Simulation summary

compound; space group; case; method; remark; result; measured
ScSeS; P-1; -; phonons at Γ and the response to a field (r2SCAN); -; "low-frequency dielectric constant used as input to AMSET 19.4; effective polar phonon frequency in energy units 35 meV"; -
Al1 B1 P2; I-42d, No. 122; carriers: electrons; a thermal average over PBEsol's bands (fitted to HSE06's); -; m*_cond (electrons, HSE06 bands) 0.340 mₑ; -
Cu4 O1 S3; I-42m, No. 121; -; HSE06 hybrid DFT; without LO-TO splitting; maximum zone-center phonon frequency (no LO-TO splitting) 397 cm-1; -
Cu3 S1 Te1; P21/m, No. 11; -; r2SCAN+rVV10; -; "G-modulus 16.2 GPa; E-modulus 44.1 GPa; ν 0.36; ρ_calc 6.43 g/cm^3; hydrostatic bulk modulus 50.1 GPa"; -
high-barium disilicate; -; at T = 300 K; r2SCAN meta-GGA; -; thermal-conductivity-weighted median phonon group velocity 1.9 km s⁻¹; -
TiSi2O6; Pbca; -; HSE06 hybrid DFT; -; computed Eg 5.2 eV; -
Ba4VN4 (barium vanadium nitride); P-1, No. 2; -; r2SCAN meta-GGA; -; "stiffness matrix element C45 -4.5 GPa; stiffness matrix element C46 -9.7 GPa; stiffness matrix element C56 -4.6 GPa"; -
ScTaRuIn intermetallic; P4mm, No. 99; -; PET-MAD-S 1.6 (machine-learned potential); -; formation energy from the elements -0.4 eV atom⁻¹; -
Hf2Ni3Al9 intermetallic; C2/c, No. 15; -; r2SCAN meta-GGA; -; atomic volume 15 Å^3/atom; -
YB2 deposited on 3C-SiC(001); -; -; r2SCAN with HSE06 band edges; this method failed its lab check; "n-type Schottky barrier height 0.56 eV; p-type Schottky barrier height 1.66 eV"; -
CsLiCdSe2 (cesium lithium cadmium selenide); I-4m2, No. 119; -; DFT-LDA; -; effective mass of electrons 0.17 mₑ; -
RhPd2Bi; P4/mmm; -; r2SCAN meta-GGA; -; "absorption cross section per unit volume of a small sphere in water from 400 to 700 nm 10 μm²/μm³; absorption cross section per unit volume of a small sphere in water from 700 to 1350 nm 3.0 μm²/μm³"; -
CuCoSe2 (copper cobalt selenide); P-4m2, No. 115; at the lattice parameters of MnCoSe2; r2SCAN+SOC; -; computed Eg 0.0 eV; -
C18H14O2S2; P-1, No. 2; P = 1 GPa; r2SCAN+D3(BJ); without LO-TO splitting; maximum zone-center phonon frequency (no LO-TO splitting) 3213 cm-1; -
Ca3UO6; R-3; -; r2SCAN with spin-orbit coupling; -; "VB-edge spin splitting Δv from r2SCAN 0.000 meV; coefficient of the k-linear term in the valence-band-edge spin splitting calculated with r2SCAN 0.00 eV Å; Rashba-like share of the spin pattern at the top of the valence band (r2SCAN meta-GGA) 0.00 %; r2SCAN spin splitting at the conduction band minimum 0.000 meV; r2SCAN k-linear spin-splitting coefficient at the CBM 0.00 eV Å"; -
Cu1 Na2 Nd1 Si5 Sr3 Zn4; P63mc, No. 186; -; r2SCAN+rVV10; -; "G-modulus 41 GPa; E-modulus 97 GPa"; -
AgCuZnSnSe4; I-4; -; r2SCAN+rVV10 with HSE06 band edges; only lower bounds; "p-type Fermi-level pinning energy relative to the valence band maximum 0.14 eV; n-type Fermi-level limit below the conduction band edge 0.14 eV"; -
alpha-ThSi2-type lanthanum digermanide; -; -; r2SCAN meta-GGA; -; "real part of the relative permittivity at 633 nm -3.4; dielectric loss factor ε″ at 633 nm wavelength 18"; -
amorphous (Al2O3)0.419(SiO2)0.529(Y2O3)0.051; -; -; r2SCAN+rVV10; "a learned potential made the glass; this method failed its lab check; its conductivities tend to be low"; "Allen-Feldman thermal conductivity at room temperature 1.06 W/(m K); thermal diffusivity κ/(ρc) at room temperature 0.496 mm²/s"; -
NdCuOTe; P4/nmm; -; HSE06 hybrid DFT; 4f levels left out; "computed direct band gap 2.58 eV; bandgap calculated with spin–orbit coupling (SOC) 2.01 eV; computed spin-orbit-corrected direct band-gap energy 2.39 eV"; band gap = 2.26 eV (293 K, optical absorption edge)
Al-terminated Ti2AlN(0001) (211 MAX type)/CuZn(110) interface; -; -; r2SCAN+rVV10; -; "W_sep 2.69 J/m²; work of adhesion Wad (at most 2γ_metal) 2.69 J/m²; contact angle θ 48 degrees; interfacial separation 2.08 Å"; -
LiTlS2 (lithium thallium sulfide); Pna21, No. 33; -; r2SCAN meta-GGA; -; formation energy from the elements -0.8 eV atom⁻¹; -
Cs3MgInSn3 intermetallic; P21/m, No. 11; -; r2SCANh; -; magnetic moment per atom 0.0 μB/atom; -
KNaPbS2 (potassium sodium lead sulfide); C2/m, No. 12; -; r2SCAN with spin–orbit coupling; -; "spin splitting of the valence band 0.00 meV; valence-band spin-splitting coefficient α 0.00 eV Å; conduction-band spin splitting 0.00 meV; spin-splitting strength α in the conduction band 0.00 eV Å"; -
ZrPdSi (zirconium palladium silicide); Pnma, No. 62; negative charge carriers (e⁻); HSE06 with spin–orbit coupling; -; "Seebeck coefficient (1e+18 cm⁻³ doping, 600 K) -9 μV K⁻¹; Seebeck coefficient (1e+19 cm⁻³ doping, 600 K) -11 μV K⁻¹; Seebeck coefficient (1e+20 cm⁻³ doping, 600 K) -24 μV K⁻¹; Seebeck coefficient (1e+21 cm⁻³ doping, 600 K) -48 μV K⁻¹"; -
CaLaAuGa; F-43m; -; r2SCAN meta-GGA; -; "a-axis lattice constant 7.422 Å; ρ_calc 7.241 g/cm^3; ⟨dNN⟩ 3.214 Å"; -
Rb2AgRhH6; P-3m1; -1.5% biaxial strain in the (0001) plane; HSE12s; -; computed Eg 3.5 eV; -
Be1 In2 Po4; I-4, No. 82; -; r2SCAN+rVV10; -; "E_above_hull 0.0 meV atom⁻¹; cohesive energy Ec 2.94 eV atom⁻¹; ρ_calc 7.44 g/cm^3; DFT+SOC formation energy -0.149 eV atom⁻¹"; -
amorphous Fe68B23Si9; -; -; r2SCAN meta-GGA; a learned potential made the glass; "volumetric mass density 6.944 g/cm^3; mean coordination number (MCN) 11.92; bond length averaged over all bonds 2.441 Å; per-atom formation energy -0.049 eV atom⁻¹"; -
Cu2SiSe3; Imm2; -; r2SCAN-L; -; density of states N(E) averaged over approximately EF ± 0.2 eV 0.092 states/eV per atom; -
Ca5Pd6Ge6 (calcium palladium germanide); Im-3m, No. 229; -; r2SCAN meta-GGA; -; "imaginary part of the interband dielectric function at 0.5 eV 35; imaginary part of the interband dielectric function at 0.75 eV 26; imaginary part of the interband dielectric function at 1 eV 13; imaginary part of the interband dielectric function at 1.25 eV 9.1; imaginary part of the interband dielectric function at 1.5 eV 11; imaginary part of the interband dielectric function at 2 eV 15"; -
olivine-type Mg2GeS4; -; -; r2SCAN meta-GGA; -; "principal component of the electric field gradient at the germanium site -2.01 ×10²¹ V/m²; EFG asymmetry parameter η at the Ge site 0.44; Ge quadrupolar coupling magnitude 9.51 MHz; highest ν_NQR(Ge) 1.56 MHz"; -